Calculated properties

| crystal | space group | case | method | calculated band gap E_g [eV] | expt. |
|---|---|---|---|---|---|
| CsHgSbSe3 | Cmcm, #63 | - | HSE06 | 1.0 | band gap 1.6 eV (powder, diffuse reflectance) |
| W2MoTeS3Se2 | - | sheet | HSE06@PBE | 2.0 | - |